Calculated properties

- ordered Sc0.75In0.25N [C2/m, no. 12]: PBEsol on HSE06 bands + spin-orbit coupling one-third of the trace of the electron mobility tensor at 300 K 300.4 cm²/(V s), μ_h (300 K, directional average) 89.72 cm²/(V s)
- β-tellurium trioxide, +0.8% strain applied along the [0001] axis: PBEsol on HSE06 bands + spin-orbit coupling one-third of the trace of the electron mobility tensor at 300 K 103.0 cm²/(V s), electron mobility along the stress direction at 300 K 123.8 cm²/(V s), mean transverse electron mobility (⊥ to the loading axis, 300 K) 92.62 cm²/(V s)
- Sc2InAlN4 [Cmmm, no. 65], (100)-plane biaxial strain: -3%: PBEsol on HSE06 bands + spin-orbit coupling one-third of the trace of the electron mobility tensor at 300 K 335.3 cm²/(V s), electron mobility perpendicular to the strained plane at 300 K 491.0 cm²/(V s), μ_h (300 K, directional average) 310.4 cm²/(V s), ⟨μ_h⟩ in the strained plane (300 K) 347.8 cm²/(V s), component of the hole mobility tensor normal to the strained plane at 300 K 235.5 cm²/(V s)
- hexagonal sodium antimonide [P6_3/mmc, no. 194]: PBEsol on HSE06 bands + spin-orbit coupling one-third of the trace of the electron mobility tensor at 300 K 801.3 cm²/(V s), in-plane (basal) electron mobility at 300 K 801.0 cm²/(V s), c-axis electron mobility at 300 K 801.8 cm²/(V s), μ_h (300 K, directional average) 44.21 cm²/(V s), μ_h,ab (300 K) 60.09 cm²/(V s), hole mobility parallel to c at T = 300 K 12.46 cm²/(V s)
- ordered Ga0.5Al0.5N [P4/mmm, no. 123], (100)-plane biaxial strain: +2%: PBEsol on HSE06 bands + spin-orbit coupling one-third of the trace of the electron mobility tensor at 300 K 865.3 cm²/(V s), μ_n (∥ strain plane, avg., 300 K) 892.6 cm²/(V s), electron mobility perpendicular to the strained plane at 300 K 810.7 cm²/(V s) [observed: Ga0.5Al0.5N (alloy, P63mc): electron mobility 33.6 cm²/(V s) (film, doped, 1.4e+18 carriers per cm³, 295 K, Hall mobility, van der Pauw Hall effect)]